Computed values

Crystal; Space group; System; Functional; Remark; Result; experiment
zinc-blende boron monophosphide; -; +3% uniaxial strain along [111]; GGA-PBE; -; frequency of the lowest Γ-point optical mode (negative values denote imaginary frequencies) 753.8 cm-1; -
rock-salt NaCl; Fm-3m; -0.75% biaxial strain in the (001) plane; optB88-vdW; -; frequency of the lowest Γ-point optical mode (negative values denote imaginary frequencies) 172.1 cm-1; -
Ag1 Cu2 Ni1; P4mm; -; EAM (force field); doubtful: it relaxed to a cell whose proportions differ from the given one's by over 8%; frequency of the lowest Γ-point optical mode (negative values denote imaginary frequencies) 91.16 cm-1; -
Au3 Cs1 Se2; P-3m1; -2.25% biaxial strain in the (10-10) plane; RPBE; -; frequency of the lowest Γ-point optical mode (negative values denote imaginary frequencies) 23.39 cm-1; -
fluorite-type LaH2; Fm-3m; -; GGA-PBE; -; frequency of the lowest Γ-point optical mode (negative values denote imaginary frequencies) 791.3 cm-1; -
Ga3 N1 P2; Imm2; -; GGA-PBEsol; -; "frequency of the lowest Γ-point optical mode (negative values denote imaginary frequencies) 102.6 cm-1; lattice thermal conductivity at 300 K, averaged over x, y and z 43.83 W/mK; mean phonon thermal conductivity κph at 300 K, excluding phonon-isotope scattering 45.41 W/mK"; -
HfTiN2; R3m; -; GGA-PBEsol; -; "frequency of the lowest Γ-point optical mode (negative values denote imaginary frequencies) 139.6 cm-1; phonon-limited in-plane resistivity ρab at 300 K 22.22 μΩ·cm; phonon contribution to the c-axis resistivity at 300 K 24.14 μΩ·cm; λ 0.457; average distance an electron travels between collisions at 300 K 5.869 nm"; -
β-cristobalite silicon(IV) oxide; I-42d; at 2 GPa; GGA-PBEsol; -; "frequency of the lowest Γ-point optical mode (negative values denote imaginary frequencies) 162.2 cm-1; lattice thermal conductivity at 300 K, averaged over x, y and z 16.56 W/mK; lattice thermal conductivity perpendicular to the c axis at 300 K 17.52 W/mK; phonon thermal conductivity along the c-axis at 300 K 14.66 W/mK; mean phonon thermal conductivity κph at 300 K, excluding phonon-isotope scattering 16.60 W/mK"; "SiO2 (P3221) at ambient pressure: thermal conductivity 6.21 W/(m K) (in the basal plane, 300 K, TPRC recommended value from measurements); SiO2 (amorphous, fused silica) at ambient pressure: thermal conductivity 1.4 W/(m K) (bulk); SiO2 (phase not stated) at ambient pressure: thermal conductivity 10.7 W/(m K) (along c, crystalline)"
cubic lithium iodide; -; +2% uniaxial strain along [001], other dimensions held; GGA-PBE; -; frequency of the lowest Γ-point optical mode (negative values denote imaginary frequencies) 46.43 cm-1; -
rhodium disulphide (RhS2); P42/mnm; -; GGA-PBEsol; -; frequency of the lowest Γ-point optical mode (negative values denote imaginary frequencies) -145.5 cm-1; -
Rh1 Y2 Zn1; P4/mmm; +3% biaxial strain in the (001) plane, other dimensions held; MACE-MPA-0 (machine-learned potential); -; frequency of the lowest Γ-point optical mode (negative values denote imaginary frequencies) 62.26 cm-1; -
calcium carbodiimide (CaCN2); R-3m; -; optB88-vdW; -; frequency of the lowest Γ-point optical mode (negative values denote imaginary frequencies) 235.8 cm-1; -
Ga3 In1 Sb4; P-4m2; -; LDA; -; frequency of the lowest Γ-point optical mode (negative values denote imaginary frequencies) 40.05 cm-1; -
D022 tantalum trialuminide; I4/mmm; -3.6% biaxial strain in the (110) plane, other dimensions held; PET-OMAD-S (machine-learned potential); -; frequency of the lowest Γ-point optical mode (negative values denote imaginary frequencies) 187.8 cm-1; -
Ca1 Cd2 P2; P-3m1; +2.4% biaxial strain in the (0001) plane; GGA-PBEsol; -; "frequency of the lowest Γ-point optical mode (negative values denote imaginary frequencies) 72.93 cm-1; lattice thermal conductivity at 300 K, averaged over x, y and z 3.094 W/mK; lattice thermal conductivity perpendicular to the c axis at 300 K 3.356 W/mK; phonon thermal conductivity along the c-axis at 300 K 2.570 W/mK; mean phonon thermal conductivity κph at 300 K, excluding phonon-isotope scattering 3.138 W/mK"; -
potassium metatantalate (KTaO3); Pm-3m; at 5 GPa; GGA-PBEsol; -; frequency of the lowest Γ-point optical mode (negative values denote imaginary frequencies) 115.4 cm-1; -